{"formula": "BaScN3", "sg": "Pm-3m, #221", "xc": "HSE06", "theoretical band gap [eV]": 0.0}
{"formula": "SnSc6Te10", "sg": "R-3m, #166", "xc": "HSE06+D3", "theoretical band gap [eV]": 0.6}
{"formula": "Cu2BeSiTe4", "sg": "Pc, #7", "xc": "r²SCAN+rVV10", "theoretical band gap [eV]": 0.8}
{"formula": "LiCo2F6", "sg": "P42nm", "xc": "HSE06", "theoretical band gap [eV]": 1.9}
{"formula": "caesium lead triiodide", "sg": "Cmcm, #63", "case": "+1.6% biaxial strain in the (001) plane", "xc": "HSE06", "theoretical band gap [eV]": 3.1}
{"formula": "Ag3ReF7", "sg": "Cm", "xc": "HSE06", "remark": "doubtful", "theoretical band gap [eV]": 1.8}
{"formula": "cadmium hexafluorozirconate", "sg": "Fm-3m, #225", "xc": "HSE06", "theoretical band gap [eV]": 8.2}
{"formula": "Pu2C2Cl", "sg": "C2/c", "xc": "HSE06", "theoretical band gap [eV]": 0.0}
{"formula": "In4AlN5", "sg": "R3m, #160", "xc": "LAK", "theoretical band gap [eV]": 0.6}
{"formula": "monoclinic copper germanium sulphide", "case": "on the r2SCAN structure", "xc": "r²SCAN0", "theoretical band gap [eV]": 2.0, "observed": "band gap = 1.65 eV (powder, 295 K, quantum-efficiency edge)"}
{"formula": "SrCdSn2O6", "sg": "R-3, #148", "xc": "HSE06", "theoretical band gap [eV]": 3.5}
{"formula": "C20H28O4", "sg": "P-1, #2", "xc": "HSE06+D3", "theoretical band gap [eV]": 3.9}
{"formula": "Ag2ScAlS2Te2", "sg": "C2, #5", "case": "on the lattice of Ag2AlGaS2Te2", "xc": "evGW@r²SCAN", "theoretical band gap [eV]": 2.5}
{"formula": "Hf3Co2CuInSb2", "sg": "Imm2, #44", "xc": "HSE06", "theoretical band gap [eV]": 0.8}
{"formula": "Mg4HfTi5O16", "sg": "Cm, #8", "xc": "r²SCANh", "theoretical band gap [eV]": 4.1}
{"formula": "Ba3LaAlTiO8", "sg": "Pc", "xc": "HSE06", "theoretical band gap [eV]": 5.5}
{"formula": "HfNiAuAl", "sg": "P-3m1, #164", "xc": "r2SCAN", "theoretical band gap [eV]": 0.0}
{"formula": "PmPaSe4", "sg": "C2/m", "xc": "HSE06", "remark": "4f levels left out", "theoretical band gap [eV]": 1.8}
{"formula": "Ra3Rh2H12", "sg": "P-3m1, #164", "xc": "HSE06", "theoretical band gap [eV]": 4.0}
{"formula": "In2Ga5P7", "sg": "R3m, #160", "case": "+4.5% uniaxial strain along [0001], other dimensions held", "xc": "HSE06", "theoretical band gap [eV]": 1.3}
{"formula": "FrLiZnPo2", "sg": "I-4m2", "case": "(100) surface, 4.6 Å film", "xc": "HSE06", "theoretical band gap [eV]": 2.0}
{"formula": "Na3Li(SO4)2·6H2O", "sg": "R3c", "xc": "revPBE", "theoretical band gap [eV]": 5.0}
{"formula": "La3OsO7", "sg": "Cmcm, #63", "xc": "r2SCAN", "theoretical band gap [eV]": 1.2}
{"formula": "Rb2AgLiTe2", "sg": "P-4m2, #115", "xc": "Hartree-Fock", "theoretical band gap [eV]": 7.7}